Q: What does r²SCAN give for NbRhSi [Pnma]?
A: The one-dimensional r.m.s. amplitude of vibration of niobium atoms at 298 K is 0.058 Å, the one-dimensional r.m.s. amplitude of vibration of rhodium atoms at 298 K is 0.055 Å and the one-dimensional r.m.s. amplitude of vibration of silicon atoms at 298 K is 0.061 Å.

Q: What does PBEsol give for MgHfZn2 [No. 59]?
A: The ρ is 7.84 g/cm3 and the total DOS at the Fermi energy is 0.60 per eV per atom.

Q: What does PET-OMat-S (machine-learned potential) give for ZrRuAl [No. 189]?
A: The bulk modulus K is 148 GPa.

Q: What does r²SCAN give for ScMn2Al [No. 99]?
A: The optical absorption per unit volume of a small spherical particle in water between 400 and 700 nm is 18 μm²/μm³ and the optical absorption per unit volume of a small spherical particle in water between 700 and 1350 nm is 4.5 μm²/μm³.

Q: What does r2SCAN+rVV10 give for DyICl2 [No. 63]?
A: The bulk modulus K is 27 GPa.

Q: What does r²SCAN give for Sr3MgPt8 [R3m]?
A: The second-order elastic constant C11 is 213 GPa, the second-order elastic constant C12 is 105 GPa, the second-order elastic constant C13 is 95.7 GPa, the second-order elastic constant C33 is 231 GPa, the second-order elastic constant C44 is 48.6 GPa and the second-order elastic constant C14 is -6.0 GPa.

Task: estimate the r2SCAN+rVV10 result for zinc-blende ZnS [No. 216] (no spin).
Answer: formation energy -0.97 eV/atom
Experiment gives ZnS (F-43m) a formation enthalpy of -205.98 kJ/mol, or -1.0674 eV/atom (298 K, more stable of two crystalline forms).

Q: What does HSE06 give for the (0001) surface plane of HgGa4Sb4Te [No. 160] (terminated by a half-occupied layer of Hg, with Te beneath, from the bulk band edges)?
A: The surface ionization potential (IP) is 4.85 eV.

Q: What does r2SCAN shifted to the HSE06 gap give for Ag2PdF8 [P21/c]?
A: The RI (long-wavelength limit) is 2.10, the electronic dielectric constant is 4.39, the index of refraction at 589 nm is 2.34, the static electronic birefringence is 0.278, the birefringence at a wavelength of 589 nm is 0.324 and the direct optical absorption onset E_onset at 1 μm⁻¹ is 2.41 eV.

Task: estimate the r2SCAN+rVV10 with HSE06 band edges result for the Ta2AlC(0001) (P63/mmc)/Ga2O3(01-12) (R-3c) interface (remark: this method failed a lab check: a barrier's change between two metals on one substrate).
Answer: electron barrier height 0.83 eV and hole barrier height 3.80 eV

Q: What does r²SCAN give for Ba3HoRu2O9 [No. 194] (remark: 4f levels left out)?
A: The calculated energy gap is 0.68 eV.

Task: estimate the HSE06 result for ordered Hf0.75Ti0.25O2 [No. 71] (on the lattice of Hf3SiO8).
Answer: calculated E_g (direct) 4.522 eV

Task: estimate the r2SCAN+rVV10 result for 1T-MnSe2 [P-3m1].
Answer: average net Bader charge per Mn atom 1.15 e and average net Bader charge per Se atom -0.58 e

Task: estimate the r2SCAN+rVV10 result for non-crystalline HfO0.878N0.748 (remark: a learned potential made the glass).
Answer: mass density 9.77 g/cm3

Q: What does r2SCAN+rVV10 give for Ca6SbAs2I3 [No. 12]?
A: The energy above the ground-state hull is 10 meV atom⁻¹, the atomization energy per atom is 3.80 eV/atom, the ρ is 3.90 g/cm3 and the DFT+SOC formation energy is -1.583 eV/atom.

Task: estimate the r²SCAN result for a randomly mixed alloy of SrAs0.5Ru1.5O6 [No. 162].
Answer: ΔE_mix 7.4 meV atom⁻¹, enthalpic interaction parameter 0.178 eV per shared site and ρ 5.10 g/cm3

Q: What does r2SCAN shifted to the HSE06 gap give for SrCaPdO3 [No. 12]?
A: The calculated optical absorption onset relative to E_g is 1.20 eV, the direct optical absorption onset E_onset at 10 μm⁻¹ is 3.46 eV, the α_direct at λ = 589 nm is 0.00 per μm and the theoretical maximum power conversion efficiency of a 0.5 μm thick solar cell from direct absorption is 2.4 %.

Task: estimate the HSE06 result for Pd2AuZn3 [No. 123].
Answer: bulk modulus K 136 GPa

Q: What does r2SCAN+rVV10 with HSE06 band edges give for the YSe(100) (Fm-3m)/BeO(11-20) (P63mc) interface (remark: this method failed a lab check: a barrier's change between two metals on one substrate)?
A: The electron barrier height is 3.49 eV and the hole barrier height is 6.11 eV.

Q: What does PBEsol give for tetragonal CrB [I41/amd]?
A: The bulk modulus K is 323 GPa.
Experiment gives CrB (Cmcm) a bulk modulus of 269 GPa (powder, X-ray diffraction under hydrostatic compression).

Task: estimate the r²SCAN result for the (111) surface plane of C1b MnCoSb.
Answer: surface formation energy 1.37 J/m2

Task: estimate the r2SCAN+rVV10 result for Ta(110) (Im-3m)/MoS2(0001) (R3m).
Answer: minimum distance across the interface d_min 2.45 Å and interface dipole potential 0.03 eV

Task: estimate the r2SCAN+rVV10 result for Sr8NiPd2 [No. 12].
Answer: volume 41.0 Å³ per atom

Task: estimate the BEEF-vdW against the same mixture relaxed again result for Ba2TeCl2 [No. 164] (compare: mixture).
Answer: BEEF-vdW energy relative to the mixture of competing phases 12 meV atom⁻¹